We ran r²SCAN+U on monoclinic CaFeO3 (calcium ferrate(IV)) in P2_1/c, No. 14 and found that its net spin moment is 0.8 μB/atom.

When rhombohedral Y4TeS2 in R-3m, No. 166 is calculated with r²SCAN+rVV10, the lightness (L*) is 73, the redness (a*) is -1, the b* is 20 and the CIELAB chroma C* is 20.

When trigonal Cs3Zn2PaO6 in P-3m1, No. 164 is calculated with r²SCAN shifted to the HSE06 gap, the n(0) is 1.81, the electronic part of the relative permittivity (ε_el) is 3.27, the refractive index at 589 nm is 1.85, the Δn (long-wavelength limit) is 0.025, the optical anisotropy Δn (589 nm) is 0.030 and the Abbe number is 30.

We ran r2SCAN on tetragonal Ta5Cr4Al in P4/mmm, No. 123 and found that its DOS(E_F) (with SOC) is 0.54 per eV per atom and its E_coh (SOC) is 5.49 eV per atom.

We ran r²SCAN+U on monoclinic Sr2FeTaO6 in P2_1/c, No. 14 and found that its 1D u_rms(Sr) at 0 K is 0.041 Å, its 1D u_rms(Fe) at 0 K is 0.037 Å, its 1D u_rms(Ta) at 0 K is 0.026 Å and its 1D u_rms(O) at 0 K is 0.059 Å.

When trigonal Gd2SnAt2 in P-3m1, No. 164 is calculated with r²SCAN+rVV10, the E_hull is 0.0 meV atom⁻¹, the D_calc is 7.57 g/cc and the formation energy E_f calculated with spin–orbit coupling (SOC) is -1.049 eV per atom.

When Pd3SeS5 in R3 is calculated with HSE06+D3(BJ), the density of states within about 0.2 eV of the Fermi energy is 0.182 states/eV per atom.

We ran r²SCAN+rVV10 on Rb3Sn4Br12 in Im-3 and found that its DOS-weighted average of E − E_F over occupied Br 4p states is -2.73 eV.

We ran r2SCAN on monoclinic Ag5AuF6 in C2/m, No. 12 (remark: has imaginary modes; without LO-TO splitting) and found that its highest-frequency Γ mode without LO–TO splitting is 484 cm⁻¹.

We ran r2SCAN on hexagonal Ce3AgSiS7 in P6_3, No. 173 and found that its average volume per atom is 23 Å³ per atom.

We ran r²SCAN+rVV10 on trirutile magnesium bismuthate and found that its compression modulus is 147 GPa.

When pyrochlore lead metastannate is calculated with r2SCAN, the calculated E_g is 0.0 eV. Experiment gives it a band gap of 2.8 eV (powder, UV-vis diffuse reflectance).